According to PBE, CsCl-type RuSi (Pm-3m) (+0.75% uniaxial strain along [110]) (remark: without LO-TO splitting) has a highest optical phonon frequency at Γ of 234 cm^-1.
According to PBEsol, ZrSiC2 (P3m1) (remark: without LO-TO splitting) has a highest optical phonon frequency at Γ of 765 cm^-1.
According to PBE, B1 LiCl (P = 7.5 GPa) (remark: without LO-TO splitting) has a highest optical phonon frequency at Γ of 281 cm^-1. In experiments on LiCl (Fm-3m), the highest zone-centre phonon is 201 cm⁻¹ (film, far-infrared transmission).
At the PBEsol level, CaZnSbF (P4/nmm) (remark: without LO-TO splitting) shows a highest optical phonon frequency at Γ of 267 cm^-1.
At the MEAM (force field) level, Ti (P6/mmm) (-1% (0001) biaxial strain) (remark: without LO-TO splitting) shows a highest optical phonon frequency at Γ of 264 cm^-1.
At the r²SCAN level, ordered K0.5Na0.5N3 (I422) (remark: without LO-TO splitting) shows a highest optical phonon frequency at Γ of 2113 cm^-1.
According to r²SCAN, ordered Ta0.5Nb0.5N (P-6m2) (remark: without LO-TO splitting) has a highest optical phonon frequency at Γ of 620 cm^-1.
At the PBEsol level, TaNbN (P4/nmm) (remark: without LO-TO splitting) shows a highest optical phonon frequency at Γ of 588 cm^-1.
At the PBEsol level, Na2O (Fm-3m) (+2.4% biaxial strain in the (110) plane, other dimensions held) (remark: without LO-TO splitting) shows a highest optical phonon frequency at Γ of 266 cm^-1.
At the PBEsol level, Ga2AlAs3 (I-4m2) (remark: without LO-TO splitting) shows a highest optical phonon frequency at Γ of 373 cm^-1.
According to PBEsol, a two-dimensional crystal of GaS (-3% in-plane biaxial strain) (remark: without LO-TO splitting) has a highest optical phonon frequency at Γ of 391 cm^-1.
At the r²SCAN level, KNa2Li(SO4)2 (C2/c) (remark: without LO-TO splitting) shows a highest optical phonon frequency at Γ of 1213 cm^-1.
At the PBEsol level, delta′-LiAl3 (Pm-3m) (remark: without LO-TO splitting) shows a highest optical phonon frequency at Γ of 369 cm^-1.
According to PET-OMat-S (machine-learned potential), ordered Nb0.5Ta0.5W (P4/mmm) (remark: without LO-TO splitting) has a highest optical phonon frequency at Γ of 232 cm^-1.
At the PBEsol level, hcp Sc (P6_3/mmc) (remark: without LO-TO splitting) shows a highest optical phonon frequency at Γ of 235 cm^-1. As measured, Sc (P63/mmc) has a highest zone-centre phonon of 230.5 cm⁻¹ (inelastic neutron scattering).
At the r2SCAN+rVV10 level, ordered CsI1.5Br0.5 (C2/m) (remark: without LO-TO splitting) shows a highest optical phonon frequency at Γ of 138 cm^-1.